First-principles data

Task: estimate the GGA-PBEsol result for CoCuAl3 (P3m1).
Answer: electron-phonon resistivity at 300 K 6.6 μΩ·cm

Task: estimate the DFT-LDA result for Ti2CO (R-3m) (on the lattice of Ti2CN).
Answer: calculated electronic band gap 0.00 eV

When IrO2 (P42/mnm) is measured, the formation enthalpy is -58 kcal/mol (298 K).
Q: What does SevenNet-l3i5 (machine-learned potential) give for rutile IrO<sub>2</sub>?
A: The heat of formation is -0.78 eV atom⁻¹.

Task: estimate the PBE+SOC result for rock-salt NbC (Fm-3m) (-1.6% biaxial strain in the (001) plane).
Answer: electronic DOS in a window of about ±0.2 eV centered on the Fermi energy 0.349 states/eV per atom and mean Fermi velocity ⟨v<sub>F</sub>⟩ 8.293 10⁵ m/s

Task: estimate the GGA-PBE result for SrP<sub>2</sub>N<sub>4</sub> (P6<sub>3</sub>22, no. 182).
Answer: density ρ 3.84 g/cm³ and energy of cohesion 5.02 eV atom⁻¹

Q: What does r2SCAN meta-GGA give for Ti<sub>2</sub>CP<sub>2</sub> (R-3m, no. 166)?
A: The average volume per atom is 13.7 A^3/atom.

Q: What does r2SCAN meta-GGA give for ThBe<sub>2</sub>B<sub>6</sub> (Immm, no. 71)?
A: The rigidity modulus is 155 GPa and the modulus of elasticity is 367 GPa.

Task: estimate the phonons alone in PBEsol, at 300 K result for TaWN2 (P-6m2).
Answer: electron mean free path at room temperature 3.6 nm

Task: estimate the GGA-PBEsol result for tetragonal PbTiO<sub>3</sub>.
Answer: calculated electronic band gap 1.70 eV

Q: What does diffusion Monte Carlo on cohesion (with LDA's fixed nodes) give for NaCuF<sub>4</sub> (C2/m, no. 12)?
A: The atomisation energy per atom calculated with diffusion QMC is 3.13 eV atom⁻¹.

Task: estimate the r2SCAN meta-GGA result for CoIr2Pd2 (R-3m).
Answer: maximum atomic magnetic moment μ<sub>max</sub> 2.22 μ_B, magnetization 0.00 T, abs(P(E<sub>F</sub>)) 0.0 % and energy change from FM to the most stable non-FM ordering -77 meV per magnetic atom

Task: estimate the r²SCAN+rVV10 result for BaHgSn (P6<sub>3</sub>mc, no. 186).
Answer: heat of formation -0.72 eV atom⁻¹

Task: estimate the r2SCAN meta-GGA result for KNa<sub>2</sub>PO<sub>4</sub> (I-42m, no. 121).
Answer: electronic contribution to the dielectric constant 2.30, lowest optical phonon frequency 133 cm^-1, highest optical phonon frequency for q → 0 including the nonanalytic term 1079 cm^-1 and Pekar factor 1/ε<sub>∞</sub> − 1/ε_0 0.275

Task: estimate the revPBE result for CoSbS(001) (P2<sub>1</sub>3, no. 198) (t<sub>film</sub> = 8.8 Å).
Answer: valence band maximum below the vacuum level 4.44 eV

Task: estimate the r²SCAN+rVV10 result for rock-salt RbBr (Fm-3m).
Answer: dimensionless Fröhlich parameter α (electrons) 3.34, E<sub>b</sub> of the large electron polaron 56.5 meV, Fröhlich hole–LO-phonon coupling constant α 8.37, average LO phonon energy 16 meV and zero-frequency permittivity ε(0) used in polaron modelling 4.5

Task: estimate the r2SCAN meta-GGA result for TlCu2VO4 (P42/nmc).
Answer: density ρ 5.44 g/cm³, energy above the convex hull of competing phases 27 meV atom⁻¹ and energy of cohesion 4.72 eV atom⁻¹

Q: What does GGA-PBEsol give for Ti<sub>2</sub>AlCu (P4mm, no. 99) (in the unit cell of Ti<sub>2</sub>RuCu) (remark: doubtful: the average over energy may be far from the value at the Fermi level itself, and can even change the other way)?
A: The electronic DOS in a window of about ±0.2 eV centered on the Fermi energy is 1.002 states/eV per atom.

Q: What does r2SCAN meta-GGA give for ScPO4·2H2O (P21/c) (remark: without LO-TO splitting)?
A: The highest phonon wavenumber at q = 0 (without LO–TO splitting) is 3555 cm^-1.

Task: estimate the r²SCAN+rVV10 result for HeAs<sub>2</sub>Se<sub>3</sub> (Pmn2<sub>1</sub>, no. 31) (remark: without LO-TO splitting).
Answer: highest phonon wavenumber at q = 0 (without LO–TO splitting) 286 cm^-1

Task: estimate the SevenNet-l3i5+D3(BJ) (machine-learned potential) result for 1T-SnSSe ((0001) biaxial strain, ε = +2%).
Answer: average volume per atom 24.9 A^3/atom

Q: What does phonons alone in PBEsol, at 300 K give for TaAu<sub>2</sub> (P6/mmm, no. 191)?
A: The electron mean free path at room temperature is 11.6 nm.

Q: What does r²SCAN+rVV10 with independent particles and HSE06's gap, where absorption reaches 1 per μm give for KAuTe (Pmma, no. 51) (gap: HSE06, wavelength: 589, thickness: 500) (remark: by direct transitions alone, 1.07 eV above the indirect gap)?
A: The absorption onset (α = 1 μm⁻¹) is 3.19 eV.

Task: estimate the r2SCAN meta-GGA result for Bi<sub>2</sub>Th<sub>3</sub>O<sub>8</sub>I<sub>2</sub> (I4/mmm, no. 139).
Answer: ion-clamped dielectric constant (r²SCAN) 5.83

In the lab, HfSe2 (P-3m1) shows a density of 7.46 g/cm³.
Task: estimate the r²SCAN+rVV10 result for CdI2-type HfSe<sub>2</sub>.
Answer: density ρ 7.38 g/cm³, energy above the convex hull of competing phases -212 meV atom⁻¹ and energy of cohesion 5.58 eV atom⁻¹

Q: What does r²SCAN+rVV10 give for NiB<sub>2</sub>O<sub>4</sub> (C2/c, no. 15)?
A: The maximum atomic magnetic moment μ<sub>max</sub> is 1.66 μ_B, the magnetization is 0.00 T and the energy change from FM to the most stable non-FM ordering is -11 meV per magnetic atom.

Task: estimate the MACE-MPA-0 (machine-learned potential) result for rock-salt TiC (Fm-3m) (+1.2% biaxial strain in the (001) plane).
Answer: strain energy E<sub>s</sub> 5.862 meV atom⁻¹ and mean in-plane stress (negative in compression) 7.458 GPa

When NaF (Fm-3m) is measured, the shear modulus is 31.3 GPa (298 K, Hill average of single-crystal elastic constants, ultrasonic), the Young's modulus is 76 GPa, the C11 is 97 GPa (NaCl type, single crystal, 300 K), the C12 is 24.4 GPa (rock-salt) and the C44 is 28.99 GPa (4.2 K).
Q: What does GGA-PBEsol give for rock salt NaF?
A: The shear modulus (VRH average) is 32.22 GPa, the Young's modulus E in the Hill approximation is 79.57 GPa, the elastic tensor component C<sub>11</sub> is 105.8 GPa, the elastic tensor component C<sub>12</sub> is 22.15 GPa, the elastic tensor component C<sub>44</sub> is 27.03 GPa and the maximum zone-centre phonon frequency ω<sub>max</sub> of the modelled cell is 285.1 cm^-1.

Task: estimate the r2SCAN meta-GGA result for ScCo<sub>4</sub>B<sub>4</sub> (I4<sub>1</sub>/acd, no. 142).
Answer: maximum atomic magnetic moment μ<sub>max</sub> 0.72 μ_B, magnetization 0.39 T, abs(P(E<sub>F</sub>)) 73 % and energy change from FM to the most stable non-FM ordering 16 meV per magnetic atom

Q: What does r²SCAN+rVV10 give for CsC6P (C2/m)?
A: The density ρ is 2.74 g/cm³ and the energy of cohesion is 6.38 eV atom⁻¹.

Experimentally, unstrained C (Fd-3m) has a volume of 5.67 Å³/atom (323 K, diffraction).
Q: What does r2SCAN meta-GGA give for C (Fd-3m) (+1.6% biaxial strain in the (001) plane)?
A: The average volume per atom is 5.8 A^3/atom.

Q: What does GGA-PBE give for Os<sub>2</sub>ZrAl (Fm-3m, no. 225)?
A: The average volume per atom is 15.8 A^3/atom.

Q: What does r2SCAN meta-GGA give for LiZn<sub>2</sub>BO<sub>4</sub> (Pmn2<sub>1</sub>, no. 31)?
A: The density ρ is 4.65 g/cm³ and the energy of cohesion is 4.85 eV atom⁻¹.